formula; space group; case; measured; functional; remark; result
Br6 Cs2 Na1 Ni1; P-3m1; -; -; r²SCAN+U+rVV10; -; volume per atom 31.4 A^3/atom
K2ThF6; P-62m; -; K2ThF6 (phase not stated): refractive index 1.488 (at 589 nm, middle principal value), refractive index 1.463 (at 589 nm, least principal value); r²SCAN; -; "refractive index n⊥ for polarisation normal to c 1.491; index of refraction for c-polarized light 1.527"
Be4CdTe5; I-4m2; -; -; TM; -; volume per atom 24.2 A^3/atom
hexagonal Ti2AlC (0001)/tetragonal magnesium tantalate (101) junction; -; -; -; r²SCAN+rVV10; -; "minimum distance across the interface d_min 1.95 Å; interface dipole (ID) 1.07 eV"
C1 Sc6 Sn2; Fm-3m; -; -; r²SCAN; -; magnetic moment 0.31 μB/atom
Cr1 S4 Ti1 Zn1; Imma; -; -; r²SCAN; -; volume per atom 18.4 A^3/atom
InB3O6; C2; -; -; r²SCAN; -; "average QTAIM charge of In 2.06 e; average QTAIM charge of B 2.43 e; average QTAIM charge of O -1.56 e"
La3 Sc3 Se8 Y1; R-3m; -; -; r²SCAN+rVV10; -; electronic density of states at the Fermi level N(EF) 0.43 per eV per atom
Ag2 Au2 In1; C2/c; -; -; r²SCAN; -; "Drude plasma frequency 6.99 eV; root mean square (RMS) electron velocity on the Fermi surface 10.8 ×10⁵ m/s; ρ0 × λ 11.7 ×10⁻¹⁶ Ω m²; plasma frequency along the direction where it is lowest 6.47 eV; largest principal value of ωp 7.58 eV; product of resistivity and electron mean free path along the most favourable axis 10.5 ×10⁻¹⁶ Ω m²"
Ag1 F6 In1 Mg1; P42nm; -; -; r²SCAN; signs depend on the cell's orientation; "nonlinear optical coefficient d31 -0.75 pm/V; nonlinear optical coefficient d33 0.35 pm/V"
Mg1 Mn1 Pt2; Pmmm; external pressure of 1.5 GPa; -; LDA (VWN); -; theoretical electronic band gap 0.00 eV
Cd1 Cs1 Dy1 Se3; Cmcm; structure from r2SCAN with the rVV10 vdW correction; band gap 2.57 eV (single crystal, (010) face); G0W0@r²SCAN; 4f levels left out; theoretical minimum vertical gap between the valence and conduction bands 3.71 eV
strontium tetraborate; Pmn21; -; -; r²SCAN0; -; "ε_inf 2.90; frequency of the softest optical mode at the Brillouin-zone center 103 cm^-1; maximum phonon frequency ω_max at Γ (with NAC) 1394 cm^-1"
PuIn3; Pm-3m; -; -; r²SCAN; -; "ħω_p (intraband, unscreened) 2.87 eV; energy of the lowest-lying plasmon 12.21 eV; quasi-static Q_LSPR (−ε1/ε2) at 633 nm 0.47; solar absorptance of an opaque sample 33 %; daylight transmittance of a 10 nm film 17 %; interband ε2 averaged over 800–2500 nm 60"
Cu1 K1 S1; Pnma; Cl dopant on a S site; -; r²SCAN+rVV10 with HSE06 band edges; -; "0–0 transition energy for hole capture starting from charge state -1 1.61 eV; relaxation energy E_rel (hole capture, initial charge -1) 0.59 eV; photoluminescence peak energy for radiative recombination of a valence-band hole with the defect in charge state -1 1.02 eV; PL band width W(300 K) for hole capture by the -1 state 0.42 eV"
Ca1 Pt1 Si1; P213; -; -; r²SCAN; -; bulk modulus B 92 GPa
Zn4Si2O7(OH)2·H2O; Imm2; -; volume 11.53 Å³/atom (diffraction); r²SCAN+rVV10; -; volume per atom 11.4 A^3/atom
Cd3HgSe4; Pm; neutral Se vacancy (site 1 of 4), 32-atom cell, from the pure elements; -; r²SCAN; -; formation enthalpy 2.10 eV
C16H12Cl4N2; P21/c; -; -; r²SCAN+rVV10; -; "electron density-of-states effective mass 10 m₀; effective DOS Nc (T = 300 K) 8e+20 cm⁻³; energy separation to the next conduction band 0.00 eV; mh* 7.6 m₀; density-of-states mass md* for holes 8.7 m₀; effective valence band density of states (300 K) 6.5e+20 cm⁻³"
CaCu5-type LaCu5; -; -; -; r²SCAN; without LO-TO splitting; highest optical phonon frequency at Γ 241 cm^-1
ordered W0.5Mo1.5Ta; Cmm2; -; -; SOGGA; -; D(E) averaged from about 0.2 eV below to about 0.2 eV above EF 0.540 states/eV per atom
HfTaCoSi2; I-4m2; -; -; MS0; -; "D(E) averaged from about 0.2 eV below to about 0.2 eV above EF 0.457 states/eV per atom; spin polarization near the Fermi level -0.45 %; largest on-site spin moment 1.428 μB"
Ce1 Cu1 Sb2 (101); P4/nmm; outermost layer Sb, subsurface CuSb; -; r²SCAN; -; scalar surface stress ½ Tr f (positive if tensile) 0.8 N/m
amorphous Co81Sc12B7; -; -; -; r²SCAN; a learned potential made the glass; "volumetric mass density 7.590 g/cm³; energy of formation -0.007 eV atom⁻¹"